Crystal	Space group	observed	Method	Volume [Å³ per atom]
Cu₆ScO₈	Fm3̄m	-	r2SCAN+U	12.6
In₂Ga₃Al₃As₈	P3m1	-	PET-OMat-S (machine-learned potential)	25.1
Na3Mn2SbO6	C2/m	volume 11.72 Å³/atom (298 K, diffraction)	DFT-r2SCAN	11.6
Ag4TeO5	C2/c	-	DFT-r2SCAN	13.7